Simulation summary

Task: estimate the optPBE-vdW result for ZrCo2 [Fd-3m].
Answer: near-Fermi-level density of states (DOS, window half-width ≈ 0.2 eV) 1.302 states/eV per atom

Q: What does HSE06 give for ScTaP2 [R-3m]?
A: The near-Fermi-level density of states (DOS, window half-width ≈ 0.2 eV) is 0.294 states/eV per atom and the average band velocity magnitude at EF is 6.288 10⁵ m/s.

Task: estimate the PBEsol result for Pd4Se [P-421c] (+3.6% [001] uniaxial strain, lateral dimensions fixed).
Answer: near-Fermi-level density of states (DOS, window half-width ≈ 0.2 eV) 0.478 states/eV per atom, E_strained − E_unstrained 11.48 meV atom⁻¹ and uniaxial stress (+ tensile, − compressive) 6.260 GPa

Q: What does MS1 give for BaSi2 [C2/m]?
A: The near-Fermi-level density of states (DOS, window half-width ≈ 0.2 eV) is 0.326 states/eV per atom.

Task: estimate the vdW-DF-C09 result for Sr2IrPt3In4 [P-4m2].
Answer: near-Fermi-level density of states (DOS, window half-width ≈ 0.2 eV) 0.447 states/eV per atom

Task: estimate the HSE06 result for Au5Ag4Bi [P3m1].
Answer: near-Fermi-level density of states (DOS, window half-width ≈ 0.2 eV) 0.238 states/eV per atom

Task: estimate the LDA result for the (110) surface of LaYAg2 [Fm-3m] (7.8 Å film) (remark: doubtful).
Answer: near-Fermi-level density of states (DOS, window half-width ≈ 0.2 eV) 1.213 states/eV per atom

Task: estimate the TM result for Ca2WInO6 [Fm-3m] (pressurized to 2 GPa) (remark: doubtful: the average over energy may be far from the value at the Fermi level itself, and can even change the other way).
Answer: near-Fermi-level density of states (DOS, window half-width ≈ 0.2 eV) 0.712 states/eV per atom

Task: estimate the LDA result for TaRuN [P4/nmm].
Answer: near-Fermi-level density of states (DOS, window half-width ≈ 0.2 eV) 0.702 states/eV per atom

Task: estimate the WC result for BaZn2AgSi [I4mm].
Answer: near-Fermi-level density of states (DOS, window half-width ≈ 0.2 eV) 0.382 states/eV per atom

Task: estimate the r2SCAN result for CaIrSi3 [I4mm].
Answer: near-Fermi-level density of states (DOS, window half-width ≈ 0.2 eV) 0.366 states/eV per atom

Task: estimate the PBEsol result for CdAlB4 [Immm] (same cell size and shape as MgAlB4).
Answer: near-Fermi-level density of states (DOS, window half-width ≈ 0.2 eV) 0.131 states/eV per atom, direction-averaged ωp 7.520 eV and ρ0λ averaged over transport directions 10.73 10⁻¹⁶ Ω m²

Task: estimate the HISS result for Ca3ZnO [Pm-3m] ((110) biaxial strain, ε = -1%).
Answer: near-Fermi-level density of states (DOS, window half-width ≈ 0.2 eV) 0.409 states/eV per atom, E_strained − E_unstrained 1.281 meV atom⁻¹ and average in-plane stress (tensile positive) -1.000 GPa

Task: estimate the WC result for Pd5Ag3 [Cmmm].
Answer: near-Fermi-level density of states (DOS, window half-width ≈ 0.2 eV) 0.846 states/eV per atom

Q: What does r²SCAN+rVV10 give for a sheet of TaMoS2Se2 (uniaxial strain εxx = +2%, x ∥ shortest lattice vector)?
A: The near-Fermi-level density of states (DOS, window half-width ≈ 0.2 eV) is 0.427 states/eV per atom.

Q: What does r2SCAN give for Sc3ZnC [P63/m] (on the lattice of Sc3ZnO)?
A: The near-Fermi-level density of states (DOS, window half-width ≈ 0.2 eV) is 0.630 states/eV per atom.

Task: estimate the HSE06 result for Hf4ON [Cmmm] (on the lattice of Hf4CN).
Answer: near-Fermi-level density of states (DOS, window half-width ≈ 0.2 eV) 0.333 states/eV per atom

Task: estimate the MGGAC result for TiNi4Pt [F-43m] (pressurized to 10 GPa).
Answer: near-Fermi-level density of states (DOS, window half-width ≈ 0.2 eV) 0.824 states/eV per atom

Task: estimate the PBEsol result for NbRuNiSi3 [R3m].
Answer: near-Fermi-level density of states (DOS, window half-width ≈ 0.2 eV) 0.450 states/eV per atom

Task: estimate the vdW-DF result for Ca3Pd2Au [P4/mmm].
Answer: near-Fermi-level density of states (DOS, window half-width ≈ 0.2 eV) 0.396 states/eV per atom

Q: What does LDA give for Ta2NbN3 [Cm]?
A: The near-Fermi-level density of states (DOS, window half-width ≈ 0.2 eV) is 0.066 states/eV per atom.

Task: estimate the OFR2 result for SnSi4C [Imm2].
Answer: near-Fermi-level density of states (DOS, window half-width ≈ 0.2 eV) 0.148 states/eV per atom

Task: estimate the HSE06 result for YAu2Tl [Fm-3m].
Answer: near-Fermi-level density of states (DOS, window half-width ≈ 0.2 eV) 0.345 states/eV per atom, average band velocity magnitude at EF 10.01 10⁵ m/s, Hill-averaged shear modulus GH 19.96 GPa, Young's modulus (Voigt–Reuss–Hill average) 55.46 GPa, c11 95.52 GPa and c12 77.93 GPa

Task: estimate the HSE06 result for Sr2ZnAl [R3m].
Answer: near-Fermi-level density of states (DOS, window half-width ≈ 0.2 eV) 0.816 states/eV per atom and average band velocity magnitude at EF 3.885 10⁵ m/s

Task: estimate the r2SCAN result for Pt7Ge [Fm-3m].
Answer: near-Fermi-level density of states (DOS, window half-width ≈ 0.2 eV) 1.053 states/eV per atom

Q: What does r2SCAN give for δ-WN [P-6m2]?
A: The near-Fermi-level density of states (DOS, window half-width ≈ 0.2 eV) is 0.491 states/eV per atom and the average band velocity magnitude at EF is 7.398 10⁵ m/s.

Q: What does rMS-RPBEl give for C15 YIr2?
A: The near-Fermi-level density of states (DOS, window half-width ≈ 0.2 eV) is 0.694 states/eV per atom.

Task: estimate the LAK result for Sr2FeWO6 [Fm-3m].
Answer: near-Fermi-level density of states (DOS, window half-width ≈ 0.2 eV) 0.169 states/eV per atom, spin polarization P close to the Fermi level -100 % and highest spin moment of any atom 3.910 μ_B
When Sr2FeWO6 (P21/c) is measured, the ordered moment is 3.86 μB (for Fe, 10 K, neutron powder diffraction).

Task: estimate the PBEsol result for Pt5Zn3 [Cmmm] (+2% [001] uniaxial strain, lateral dimensions fixed).
Answer: near-Fermi-level density of states (DOS, window half-width ≈ 0.2 eV) 0.538 states/eV per atom, E_strained − E_unstrained 4.711 meV atom⁻¹ and uniaxial stress (+ tensile, − compressive) 5.467 GPa

Q: What does r2SCAN give for La2YNi2 [Cmmm]?
A: The near-Fermi-level density of states (DOS, window half-width ≈ 0.2 eV) is 0.737 states/eV per atom, the direction-averaged ωp is 3.100 eV and the ρ0λ averaged over transport directions is 20.78 10⁻¹⁶ Ω m².

Q: What does WC give for L12 CrPt3?
A: The near-Fermi-level density of states (DOS, window half-width ≈ 0.2 eV) is 1.200 states/eV per atom, the average band velocity magnitude at EF is 3.189 10⁵ m/s, the spin polarization P close to the Fermi level is 56.22 % and the highest spin moment of any atom is 2.554 μ_B.
Measurements on it find an ordered moment of 2.22 μB (for Cr, 300 K, ordered alloy).

Task: estimate the LDA result for Au2CuSn [P4/mmm].
Answer: near-Fermi-level density of states (DOS, window half-width ≈ 0.2 eV) 0.308 states/eV per atom and average band velocity magnitude at EF 10.23 10⁵ m/s